Calculated properties

At the r²SCAN level, Ag$_{6}$AuGe (Amm2, no. 38) shows a silver 4d density of states at the Fermi energy per eV per silver atom of 0.045, a gold 5d density of states at the Fermi energy per eV per gold atom of 0.089, a germanium 4s density of states at the Fermi energy per eV per germanium atom of 0.081 and a germanium 4p density of states at the Fermi energy per eV per germanium atom of 0.54. According to GGA-PBEsol, Ti$_{5}$WMn$_{4}$ (P4/mmm, no. 123) (remark: without LO-TO splitting) has an ω$_{max}$(Γ) of 332 cm⁻¹. According to SevenNet-l3i5 (machine-learned potential), ordered Ga0.5In0.5AlO3 (P-3m1, trigonal) has a ΔE$_{f}$ of -2.32 eV atom⁻¹. At the PET-OMAD-S (machine-learned potential) level, WIr5 (Cmmm) shows a ΔE$_{f}$ of -0.22 eV atom⁻¹. According to r2SCAN + SOC, hole carriers in Ba$_{3}$HfF$_{10}$ (Cmcm, no. 63) (remark: The holes are so heavy that they may hop rather than move in bands, which the calculation assumes) has a S (300 K, doping 1e+18 cm⁻³) of 773 μV/K, a S (300 K, doping 1e+19 cm⁻³) of 574 μV/K, a S (300 K, doping 1e+20 cm⁻³) of 376 μV/K and a S (300 K, doping 1e+21 cm⁻³) of 184 μV/K. According to TASK, a nanosheet of NbTeSeI$_{2}$ (C2/m, no. 12) (2 layers) has a calculated minimum direct band gap of 1.501 eV. At the GGA-PBEsol level, MgGeN$_{2}$ (I-42d, no. 122) (-3.6% biaxial strain in the (110) plane) shows a ΔE vs. the undeformed cell of 26.19 meV per atom and an average in-plane stress (tensile positive) of -9.647 GPa. According to r2SCAN+U+rVV10, Cs$_{3}$V$_{2}$Cl$_{9}$ (P6$_{3}$/mmc, no. 194) has a 1D u$_{rms}$(Cs) at 298 K of 0.156 angstrom, a 1D u$_{rms}$(V) at 298 K of 0.129 angstrom and a 1D u$_{rms}$(Cl) at 298 K of 0.150 angstrom. According to r²SCAN, Y$_{2}$Cu(SO$_{4}$)$_{2}$(TeO$_{3}$)$_{2}$ (P-1, no. 2) has a magnitude of m$_{s}$(Cu) with SOC of 0.69 Bohr magnetons. According to r²SCAN, Hf$_{2}$Pt$_{9}$Au (P4/mmm, no. 123) has a reflectance at 450 nm of 57 %, a reflectance at 550 nm of 64 %, a reflectance at 633 nm of 60 % and a reflectance at 650 nm of 59 %. At the r²SCAN level, Ca$_{3}$IrSi$_{3}$ (Cmcm, no. 63) shows an average volume per atom of 20.8 Å³/atom. At the r²SCAN level, Ca$_{2}$Au$_{7}$In (P-4m2, no. 115) shows an unscreened Drude plasma frequency ħω_p of 4.78 eV, a lowest principal unscreened plasma frequency of 4.70 eV, a −ε$_{1}$/ε$_{2}$ at 633 nm of 0.95, a solar absorptivity of the opaque material of 32 %, a VLT (10 nm film) of 43 % and a width of the hyperbolic region of 0.00 eV. According to r²SCAN, AlAsO$_{4}$ (P3$_{1}$21, no. 152) has an ω$_{max}$ of 1043 cm⁻¹, an ω$_{LO}$,max at Γ of 1043 cm⁻¹, a DOS-weighted average phonon frequency ω$_{av}$ of 466 cm⁻¹, a T$_{D}$ derived from the average phonon frequency of 894 K, a maximum phonon gap width Δω$_{max}$ of 248 cm⁻¹ and an E$_{ZPE}$ of 86.6 meV per atom. According to r²SCAN, Ca$_{3}$Y$_{3}$MgS$_{8}$ (R-3m, no. 166) has a density of states at the Fermi level of 0.20 per eV per atom. At the r2SCAN+U level, PuZrF$_{6}$ (R-3m, no. 166) shows a F 2p PDOS per atom integrated over occupied states of 5.5 and a centre of gravity of the occupied F 2p states with respect to the top of the valence band of -8.34 eV. According to HSE, a random solid solution of Sc$_{2}$Te$_{1.875}$S$_{1.125}$ (Fddd, no. 70) has a bandgap calculated with spin–orbit coupling (SOC) of 0.61 eV, a calculated bowing parameter b of the energy gap of 1.19 eV and a band gap bowing with SOC of 1.27 eV. At the r2SCAN+rVV10 level, LaAuTe$_{2}$ (Pm, no. 6) shows a hole effective mass at 6° from the normal to the bc plane of 0.36 m₀, an effective mass of holes in the b direction of 1.9 m₀ and an effective mass of holes at 6° to the c-axis of 2.1 m₀. According to r²SCAN, LaMnSi (P4/nmm) has a width of the spectral range with hyperbolic behavior of 0.00 eV, a metric chroma (C*) of 2, a CIE 1976 lightness (L*) of 75, an a* of -1, a b* of 2 and a smallest principal plasma frequency ħω_p of 1.09 eV. At the SOGGA level, an In atom occupying a Cd lattice site (In$_\text{Cd}$) (next to 3 S and 1 Se) in Cd$_{2}$Zn$_{3}$SSe$_{4}$ (R3m, no. 160) (1 in 8) shows an energy of substitution of 1.00 eV. At the HSE level, a Gd atom occupying a Bi lattice site (Gd$_\text{Bi}$) in BiScO$_{4}$ (Cmmm, no. 65) (remark: 4f levels left out) shows an acceptor ionization energy (0/-) of 0.74 eV, a (0/-) thermodynamic transition level below the conduction band edge of 1.01 eV, a (-/2-) thermodynamic transition level above the valence band edge of 0.81 eV and a (-/2-) thermodynamic transition level below the conduction band edge of 0.93 eV. At the PET-OMAD-S+D3(BJ) (machine-learned potential) level, C$_{28}$H$_{14}$O$_{6}$ (P2$_{1}$/c, no. 14) (at 8 GPa) shows an average volume per atom of 7.4 Å³/atom. Experimentally, C28H14O6 (P21/c) at ambient pressure has a volume of 10.24 Å³/atom (diffraction). At the HSE level, a W atom occupying a Zr lattice site (W$_\text{Zr}$) in ZrAuIn (P6$_{3}$mc, no. 186) (1 in 12) shows a mean density of states in a window of roughly ±0.4 eV centred on E$_{F}$ of 0.277 states/eV per atom. According to r2SCAN+U, Fe and Li on each other's sites in Li2FeF5 (C2/c) (charge: 0) has an energy required to interchange two atoms on nearby lattice sites of 1.20 eV. According to r²SCAN, CePa3O8 (R-3m) has a μ$_{0M}$ of 0.21 T and a spin polarization at E$_{F}$ of 98 %. At the r²SCAN level, BaRuTeO$_{6}$ (P312, no. 149) (at 300 K) shows a cubic force at classical thermal amplitudes (% of harmonic) of 15, a four-phonon percentage of the total scattering rate of heat-carrying phonons of 6 and a coherence contribution to lattice thermal conductivity in percent of 4. At the r²SCAN level, Ta$_{2}$NiRu (I4/mmm, no. 139) shows a density of states at the Fermi level of 0.63 per eV per atom. At the r2SCAN+rVV10 level, cubic AlAs(100) deposited on cubic CaS(100) shows a work of separation of 0.947 J m-2, a shortest distance across the interface of 2.38 angstrom and an interfacial dipole of 1.99 eV. At the r2SCAN+rVV10 level, La4SbTe2S (P2/m) shows a NN La–S separation of 2.99 angstrom, a NN La–Sb separation of 3.15 angstrom and a NN La–Te separation of 3.21 angstrom. At the HSE level, Ta$_{8}$SiGe$_{3}$ (P422, no. 89) shows a lowest zone-center optical phonon frequency (negative if imaginary) of 80.77 cm⁻¹. According to MGGAC, C$_{20}$H$_{17}$ClN$_{2}$O$_{4}$ (P1, no. 1) (remark: doubtful) has a hole conductivity effective mass (directional harmonic mean) of 7.469 m₀. According to r2SCAN+rVV10, La$_{4}$As$_{3}$Se (P2/c, no. 13) has a ħω_p of 3.29 eV, a Fermi-surface rms average of v$_{F}$ of 6.76 ×10⁵ m/s, a figure of merit ρ$_{0λ}$ of 31.0 ×10⁻¹⁶ Ω m², a plasma frequency along the direction where it is lowest of 3.22 eV, a largest principal plasma frequency of 3.39 eV and an electrical resistivity times electron mean free path (ρ·λ) for transport along the best axis of 29.7 ×10⁻¹⁶ Ω m². According to r2SCAN+U and HSE06, Ni$_{3}$FeSe$_{4}$ (P-43m, no. 215) has a static dielectric constant ε$_{0}$ of 9.7.